Simulation summary

DFT-PBE gives ZrWHfC3 [P3m1] a computed bandgap of 0.00 eV.

DFT-r2SCAN gives orthorhombic VCr₂C₂ [Cmcm] (spin-paired calculation) a computed bandgap of 0.00 eV.

DFT-HSE06 gives orthorhombic AgAuSe [Fmmm] a computed bandgap of 1.88 eV.

GLLB-SC gives tetragonal MgGeN₂ [I-42d] a computed bandgap of 4.54 eV. Experimentally, MgGeN2 (Pna21) has a band gap of 4.28 eV (film, optical transmittance).

DFT-HSE06 gives LuCuTe2 [P21/m] a computed bandgap of 1.13 eV.

DFT-r2SCAN predicts that rhombohedral MgTiN₂ [R-3m] has a computed bandgap of 0.64 eV.

HSE06@PBE gives half-Heusler HfPtGe [F-43m] (+2.4% strain along the [001] axis, no transverse cell relaxation) a computed bandgap of 1.27 eV.

DFT-r2SCAN gives orthorhombic LaAcO₂Te [Cmmm] a computed bandgap of 2.53 eV.

DFT-HSE06 gives trigonal NiMnS₂ [P3m1] a computed bandgap of 0.89 eV.

r2SCAN+D3(BJ) predicts that Ga2AlP3 [I-4m2] has a computed bandgap of 1.92 eV.

DD-r2SCANH with spin-orbit coupling predicts that rhombohedral Ba₂PbWO₆ [R-3] has a computed bandgap of 3.26 eV.

DFT-HSE06 gives monoclinic Li₃YBr₄Cl₂ [C2] a computed bandgap of 5.31 eV.

rSCAN predicts that trigonal ordered Ga₀.₅Al₀.₅N [P3m1] ((0001)-plane biaxial strain: +3%) has a computed bandgap of 2.96 eV.

DFT-HSE06 gives orthorhombic Co₃SiP₅ [Pmn2₁] a computed bandgap of 0.00 eV.

DFT-HSE06 predicts that SnNb2S6 [P-3m1] (on the lattice of SnPt2S6) has a computed bandgap of 0.00 eV.

HSE06@PBE gives rock-salt CaTe [Fm-3m] ((001)-plane biaxial strain: -1%) a computed bandgap of 2.26 eV. As measured, unstrained CaTe (Fm-3m) has an optical gap of 4.1 eV.

DFT-HSE06 gives CuNbBr6 [P1] a computed bandgap of 2.14 eV.

DFT-PBEsol gives Nb₂AsC MAX phase a computed bandgap of 0.00 eV. In the lab, Nb2AsC (P63/mmc) shows a band gap of 0 eV (a metal, no gap).

HSEsol predicts that half-Heusler YNiSb (+1.5% uniaxial deformation along [001]) has a computed bandgap of 0.41 eV.

DFT-r2SCAN predicts that rhombohedral PbMgSe₂ [R-3m] (cell parameters taken from PbCdSe₂) has a computed bandgap of 1.23 eV.

DFT-HSE06 gives SrBi2O6 [P-31m] a computed bandgap of 2.53 eV. Measurements on it find an optical gap of 2.0 eV (diffuse reflectance).

DD-r2SCANH with spin-orbit coupling predicts that orthorhombic Li₁₁Sr₂N₅ [Cmmm] has a computed bandgap of 2.35 eV.

DFT-HSE06 predicts that double perovskite Sr₂ScTaO₆ [P2₁/c] has a computed bandgap of 5.12 eV.

GW (G₀W₀@r2SCAN) predicts that orthorhombic NaPS₃ [C222₁] has a computed bandgap of 4.53 eV.

DFT (LDA) gives monoclinic ordered In₂S₁.₅Te₁.₅ [C2/m] ((100)-plane biaxial strain: +1%) a computed bandgap of 0.00 eV.

DFT-r2SCAN gives tetragonal TaHfWC₃ [I4mm] (cell parameters taken from TaNbWC₃) a computed bandgap of 0.00 eV.

PBE0@PBE gives rhombohedral Ba₂HF₃ [R3m] a computed bandgap of 6.05 eV.

GW (G₀W₀@PBE) gives tetragonal BaZnNF [P4/nmm] a computed bandgap of 2.33 eV.

DFT (LDA) gives tetragonal MoCSi [I4mm] ((001)-plane biaxial strain: +1%) a computed bandgap of 0.00 eV.

DFT-PBE gives tetragonal CoCuAl₄ [I422] a computed bandgap of 0.00 eV.

WC gives Ir2Si [P63/mmc] (at 20 GPa) a computed bandgap of 0.00 eV.

r2SCAN+rVV10 gives orthorhombic MgV₂Te₂Se [Ama2] a computed bandgap of 1.28 eV.